{"compound": "Co3P6O20", "space_group": "C222_1", "method": "hybrid DFT (HSE06)", "computed band gap [eV]": 1.53}
{"compound": "Nb3VCN2", "space_group": "Immm", "method": "HSE03", "computed band gap [eV]": 0.00}
{"compound": "CdAlAsS", "space_group": "R3m", "method": "hybrid DFT (HSE06)", "computed band gap [eV]": 2.10}
{"compound": "Sr2HfIrO6", "space_group": "C2/m", "system": "at p = 10 GPa", "method": "vdW-DF-cx", "computed band gap [eV]": 0.00}
{"compound": "Sn3SeTe2", "space_group": "P-3m1", "system": "P-3m1 site ordering, fraction of unlike pairs = 33%", "method": "DFT (LDA)", "computed band gap [eV]": 0.00}
{"compound": "Sr3LaTi4O12", "space_group": "Amm2", "method": "hybrid DFT (HSE06)", "computed band gap [eV]": 0.00}
{"compound": "HfTiSi2S8", "space_group": "I-4m2", "method": "PBE0", "computed band gap [eV]": 2.53}
{"compound": "SrAs2O6", "space_group": "P6_3/mcm", "method": "hybrid DFT (HSE06)", "computed band gap [eV]": 5.57}
{"compound": "MgTiRh4Zn2", "space_group": "P4/mmm", "method": "DFT (r2SCAN)", "computed band gap [eV]": 0.00}
{"compound": "ScInSe2", "space_group": "R-3m", "method": "hybrid DFT (HSE06)", "computed band gap [eV]": 0.49}
{"compound": "Nd2O2S", "space_group": "P-3m1", "method": "DFT (r2SCAN)", "remark": "4f levels left out", "computed band gap [eV]": 3.21, "experiment": "band gap 4.28 eV (optical band gap)"}
{"compound": "Pb2Nb2O3(SeO3)4", "space_group": "C2/c", "method": "HSEsol", "computed band gap [eV]": 3.85, "experiment": "Pb2Nb2O3(SeO3)4 (monoclinic): band gap 3.15 eV"}